Simulation summary

RbAcW<sub>2</sub>O<sub>8</sub> in I-4, tetragonal / HSE06 / calculated band gap 5.8 eV
Ge-I, under 4 GPa pressure / RPBE / volume 23 Å³ per atom [measured: Ge (Fd-3m) at ambient pressure: volume 22.63 Å³/atom (diffraction)]